Sc2Rh5CuB2 in P4/mmm by r2SCAN → ρ_calc 8.48 g cm⁻³, energy above the convex hull of competing phases 10 meV/atom, E_coh per atom 5.87 eV per atom, density of states at the Fermi level 0.07 per eV per atom
Pt2NaAs2 in P2_1/m, No. 11 by r2SCAN → ρ_calc 9.74 g cm⁻³, E_coh per atom 4.08 eV per atom, density of states at the Fermi level 0.43 per eV per atom
Ga3InBa in I-4m2, No. 119 by r2SCAN → cell volume per atom 24 Å^3/atom
KICl4 in I4/mcm, No. 140 by G0W0@r²SCAN (with r²SCAN's spin-orbit coupling added) → calculated direct QP gap (G₀W₀+SOC) 4.66 eV, calculated difference between the direct and fundamental band gaps (G0W0+SOC) 0.00 eV
CuSe2 in Pnnm, No. 58 by r2SCAN → net spin moment 0.0 μB per atom
PdBaCl4 in P4_2/mmc, No. 131 by r²SCAN+rVV10 → ρ_calc 3.41 g cm⁻³, energy above the convex hull of competing phases 60 meV/atom, E_coh per atom 3.80 eV per atom
sudburyite (PdSb) in P6_3/mmc, No. 194 by PBEsol → shear modulus (VRH average) 34.51 GPa, Hill Young's modulus E_H 94.62 GPa, elastic stiffness coefficient c11 159.6 GPa, elastic stiffness coefficient c12 114.4 GPa, elastic stiffness coefficient c13 90.96 GPa, elastic stiffness coefficient c33 187.8 GPa
NiCo3Si8 in Pm-3m, No. 221 by PBE → electronic DOS in a window of about ±0.4 eV centered on the Fermi energy 0.300 states/eV per atom
FeAl2O4 in Fd-3m by PBE → highest magnetic moment on any atom 3.16 μB, magnetisation μ_0M 0.00 T, Fermi-level spin polarization magnitude 0.0 %, ferromagnetic stabilization energy relative to the lowest competing magnetic order -31 meV per magnetic atom
Ga2Sc3N5(1 0 0) surface in C2/m, No. 12, slab thickness = 13.9 Å by LDA → surface electron affinity 4.1 eV
Li2AuBi in Cmcm by r2SCAN → formation energy from the elements -0.5 eV per atom
In3Al2P5 in R3m, (11-20) surface, 8.2 Å film by PBE → surface energy σ 0.6 J m⁻²
NaFeAs in P-62m by r2SCAN → ρ_calc 4.82 g cm⁻³, energy above the convex hull of competing phases 182 meV/atom, E_coh per atom 3.10 eV per atom, density of states at the Fermi level 0.25 per eV per atom
Pb2Ca6NSe in Fm-3m, No. 225 by PBEsol → a-axis length 10.27 Å
KBaPo3 in Cmcm by r²SCAN+rVV10 → solar absorptance of a flat surface 55 %, −ε′/ε″ (555 nm) 2.21, R at 555 nm 40 %, light transmittance τ_v of a layer of thickness 10 nm under daylight illumination 94 %, absolute reflectance anisotropy between polarizations at 555 nm 88 points
CuSCN in P63mc by r²SCAN, of the electrons alone → optical index n 2.142, birefringence Δn 0.563
AlGaS3 in Cc, No. 9 by HSE06 → calculated minimum direct energy gap 3.47 eV
CdHgPCl2 in C2/m, No. 12 by r2SCAN → ρ_calc 5.74 g cm⁻³, E_coh per atom 2.31 eV per atom
Fe3Co2Ni in Cmmm, (100) surface, 3.8 Å film by PBEsol → net spin moment 2.1 μB per atom
rock-salt TlCl in Fm-3m, No. 225 by PBE0 → calculated bandgap 3.6 eV [observed: TlCl (Pm-3m): band gap 3.22 eV (indirect)]
VCs3F6 in I4/m, No. 87 by r²SCAN+rVV10 → ρ_calc 4.58 g cm⁻³, energy above the convex hull of competing phases -19 meV/atom, E_coh per atom 4.48 eV per atom
Fe2ScSi2 in Pbcm, No. 57, spin-restricted by r2SCAN → cell volume per atom 13 Å^3/atom [observed: Fe2ScSi2 (Pbcm): volume 13.44 Å³/atom (diffraction)]
NbPb2BiO6 in Pmm2, No. 25 by r2SCAN (remark: doubtful) → hole effective mass m_h* harmonically averaged over directions 1.475 m_0
YPrO3 in Pnma, No. 62 by r2SCAN (remark: 4f moments left out) → net spin moment 0.0 μB per atom